[PBEsol on HSE06 bands + SOC] Ga2InN3 [I-4m2]: directionally averaged electron mobility at 300 K = 2314 cm² V⁻¹ s⁻¹, in-plane (basal) electron mobility at 300 K = 2285 cm² V⁻¹ s⁻¹, c-axis electron mobility μn (300 K) = 2372 cm² V⁻¹ s⁻¹, μn (∥ stress, 300 K) = 2372 cm² V⁻¹ s⁻¹, mean electron mobility transverse to the applied stress at 300 K = 2285 cm² V⁻¹ s⁻¹, Tr(μh)/3 at T = 300 K = 108.2 cm² V⁻¹ s⁻¹; vs measured: Ga2InN3 (alloy, P63mc): electron mobility = 30 cm²/(V s) (film, doped, 300 nm, 1.7e+19 carriers per cm³, in the basal plane, 295 K, Hall mobility, mid-infrared optical Hall effect), electron mobility = 65 cm²/(V s) (film, doped, 300 nm, 1.7e+19 carriers per cm³, along c, 295 K, Hall mobility, mid-infrared optical Hall effect)